First-principles data

r2SCAN gives PuZnPO [R-3m] a calculated E_g (direct) of 0.29 eV.
HSE06 gives SrNbO2N [Ima2] a calculated E_g (direct) of 1.37 eV and a calculated band gap including spin-orbit coupling of 1.37 eV. As measured, SrNbO2N (perovskite, I4/mcm) has a band gap of 1.8 eV (powder, UV-vis diffuse reflectance spectroscopy). As measured, SrNbO2N (phase not stated) has a band gap of 1.8 eV.
HSE06 gives Cu2In2SiS6 [Cc] a calculated E_g (direct) of 1.69 eV and a calculated band gap including spin-orbit coupling of 1.68 eV.
HSE06 predicts that MgSnF4 [P-1] has a calculated E_g (direct) of 4.84 eV and a calculated band gap including spin-orbit coupling of 4.64 eV.